First-principles data

Ga2Te5 (Cmc21), sheet, 1 layer
functional: PBEsol+D3
surface EA: 3.83 eV

SrZrCu2 (P4/mmm)
functional: DFT-r2SCAN
mass per unit volume: 6.003 g/cm^3
average nearest-neighbour interatomic distance: 2.830 angstrom
cell parameter a: 3.440 angstrom
c: 7.151 angstrom
average Cu-site bond length (5 nearest neighbors): 2.733 angstrom

SrTiO3(100)/Sr2ZnN2(001)
functional: r2SCAN+rVV10
work per unit area to separate the interface into two free surfaces: 3.28 J/m²
shortest interatomic distance across the interface: 2.05 angstrom
potential step due to the interface dipole: 3.80 eV

Fe(OH)Cl (P21/c)
functional: DFT-HSE06
magnitude of the largest Fe magnetic moment within atomic spheres: 3.42 μB

NaBa23W7TcO48 (F-43m)
functional: r2SCANh
net spin moment: 0.00 Bohr magnetons per atom

CsHgIn2Br8 (R-3)
functional: r2SCAN+rVV10
In quadrupolar coupling constant CQ (absolute value): 8.08 MHz
frequency of the uppermost In NQR line: 1.34 MHz

ZrCoRuSi2 (I-4m2)
functional: DFT-r2SCAN
ρ × λ (worst axis): 17.2 ×10⁻¹⁶ Ω m²

CsRb2LuI6 (R3)
functional: SOGGA
formation enthalpy: -1.58 eV/atom

AuAlSe2 (Ibam), at T = 300 K
functional: r2SCAN+rVV10
cubic anharmonicity of the forces at classical thermal amplitudes as a percentage of the harmonic term: 19
four-phonon scattering as a percentage of all scattering of heat-carrying phonons: 17
Wigner coherence term as a percentage of total κL: 2

barium monoxide (BaO) (I4/m)
functional: a learned potential, on a structure that the potential relaxed and DFT didn't
V_MLIP (MLIP-relaxed geometry, not DFT-relaxed): 31.13 Å3/atom
MLIP formation energy (MLIP-relaxed structure, no DFT relaxation): -2.657 eV/atom
ΔE_MLIP vs. competing phases (MLIP-relaxed, not DFT-relaxed): 216 meV/atom
experiment: BaO (Fm-3m): formation enthalpy -553.5 kJ/mol

Ag5Al2 (C2/m)
functional: DFT-r2SCAN
unscreened Drude plasma energy: 7.88 eV
minimum unscreened plasma energy over polarizations: 7.77 eV
localised surface plasmon Q factor (−ε1/ε2) for 633 nm light: 0.87
absorptance averaged over the solar spectrum in the opaque limit: 23 %
fraction of daylight transmitted by a 10-nm-thick film: 28 %
spectral width of the indefinite-permittivity range: 0.00 eV

C6H14N8O4 (P2_1/c)
functional: r2SCAN+rVV10
occupation n_2p per N atom: 4.0
normalized first moment of the occupied N 2p projected density of states about the VBM: -6.16 eV

BaSr3Sb2O (I4mm)
functional: r2SCAN + SOC
remark: The undoped crystal's own electrons and holes change the coefficient by 10 μV/K or more up to 10¹⁸ per cm³ at 900 K, and the second set's often at heavier doping and lower temperature too. Those values hang on the gap, and on giving electrons and holes the same relaxation time. r2SCAN usually makes a gap too narrow. HSE06 gives these bands a gap of 1.13 eV
undoped electrical conductivity over relaxation time along the a axis at 600 K: 0.00063 ×10¹⁸ per Ω m s
undoped electrical conductivity over relaxation time along the a axis at 900 K: 0.022 ×10¹⁸ per Ω m s
intrinsic σ/τ along c at 600 K: 7.6e-05 ×10¹⁸ per Ω m s
intrinsic σ/τ along c at 900 K: 0.0027 ×10¹⁸ per Ω m s

La2Cu3GaAl4 (P-4m2)
functional: DFT-r2SCAN
occupation n_4s per Ga atom: 1.0
barycentre of the filled part of the Ga 4s band referenced to the Fermi energy: -6.90 eV
occupation n_4p per Ga atom: 2.4
barycentre of the filled part of the Ga 4p band referenced to the Fermi energy: -3.18 eV
occupation n_3p per Al atom: 2.3
barycentre of the filled part of the Al 3p band referenced to the Fermi energy: -2.67 eV

TaS2(0001)/hexagonal MoS2(0001)
functional: r2SCAN+rVV10
shortest interatomic distance across the interface: 3.51 angstrom
potential step due to the interface dipole: 0.504 eV

LaGaSe2 (Cm), at T = 600 K
functional: r2SCAN+rVV10
κL along a: 1.1 W m⁻¹ K⁻¹
b-axis lattice thermal conductivity: 1.3 W m⁻¹ K⁻¹
κL,c: 1.3 W m⁻¹ K⁻¹

CaMgPd (Pnma)
functional: DFT-r2SCAN
formation enthalpy: -0.60 eV/atom

C6H8ClNO (P2_1/c)
functional: r2SCAN+rVV10
mean atomic volume: 9.5 Å3/atom
experiment: volume 9.85 Å³/atom (173 K, diffraction)

niobium oxide trifluoride (NbOF3) (P4_2/mnm)
functional: r2SCAN+rVV10
energy separation ΔE to the next valence band: 0.00 eV

YCo2Si2 (I4/mmm)
functional: DFT-r2SCAN
net spin moment: 0.00 Bohr magnetons per atom

Ag2SnSe3(010) surface (Cmc2_1), 3.7 Å thick film
functional: HLE16
valence band maximum below the vacuum level: 6.74 eV

Ti5B4S3 (P-6m2), (0001) surface
functional: DFT-PBEsol
E_surf: 2.01 J/m²

Sr2Zn2Al (Immm)
functional: DFT-r2SCAN
B0: 34 GPa

rutile germanium oxide, defect pair of arsenic substituting for germanium and fluorine substituting for oxygen
functional: DFT-HSE06
remark: shallow levels aren't counted
q_max (most positive stable charge): 2 e
lowest stable charge state: 0 e